Calculated properties

Within r²SCAN, CaMgAg4 (C2/m) is found to have a ρλ along the worst axis of 15.2 ×10⁻¹⁶ Ω m².
Sb_Ge in AgGeInTe4 (I-4) was studied in r²SCAN+rVV10 with HSE06 band edges (remark: further charges may be stable), where its number of unpaired electrons in the +1 charge state equals 0.00 and its number of unpaired electrons in the 0 charge state equals 1.
Conduction-band electrons in Na3O3SV (R3c) was studied in HSE06 with spin–orbit coupling (remark: The electrons are so heavy that they may hop rather than move in bands, which the calculation assumes), where its peak relaxation-time-normalized power factor at 300 K equals 13 ×10¹⁰ W/(m K² s), its peak relaxation-time-normalized power factor at 600 K equals 13 ×10¹⁰ W/(m K² s) and its peak relaxation-time-normalized power factor at 900 K equals 12 ×10¹⁰ W/(m K² s).
Within r²SCAN with HSE06 band edges, V on Li's site in LiBeP (P4/nmm) (in the growth that favours it most) is found to have a formation energy with the Fermi level at midgap of 1.33 eV.
Experiment gives Cu2S3Sn (Cc) a volume of 20.11 Å³/atom (diffraction). Within HSE06+D3, monoclinic Cu2S3Sn is found to have a volume per atom of 19.4 A^3/atom.
Within r²SCAN+U shifted to the HSE06 gap, Cl6NaTiV (C2/c) is found to have a computed absorption onset relative to the band gap of 0.07 eV, a direct absorption onset at α = 10 μm⁻¹ of 2.35 eV, a direct-transition absorption coefficient α(589 nm) of 0.00 per μm and a theoretical maximum power conversion efficiency of a 0.5 μm thick solar cell from direct absorption of 9.7 %.
A (010)-oriented surface of orthorhombic BaO3Ti was studied in r²SCAN, where its H adsorption energy at an anion site equals 0.28 eV.
TeZn (under uniaxial strain of +1.6% in the [111] direction) was studied in PBEsol, where its ΔE vs. the undeformed cell equals 1.651 meV per atom and its uniaxial tensile stress (negative in compression) equals 1.264 GPa.
Within G0W0 with spin-orbit coupling, Ge2I6Pb (R-3m) is found to have a computed electronic band gap of 2.69 eV.
A (001)-oriented surface of Au2BaO4 (I41/a) (terminated by a half-occupied layer of O over 2 Au) was studied in r²SCAN, where its work function Φ equals 6.45 eV.
Within r²SCAN, FeIn2Se4 (I-42m) is found to have an electronic DOS in a window of about ±0.4 eV centered on the Fermi energy of 0.122 states/eV per atom, a spin polarization P close to the Fermi level of -98.05 % and a largest local spin magnetic moment μ_spin of 3.369 μ_B.
YRhAu2 (I-4m2) was studied in r²SCAN, where its PDOS(E_F) of yttrium 4d orbitals per eV per atom of Y equals 0.39, its PDOS(E_F) of rhodium 4d orbitals per eV per atom of Rh equals 0.51 and its PDOS(E_F) of gold 5d orbitals per eV per atom of Au equals 0.052.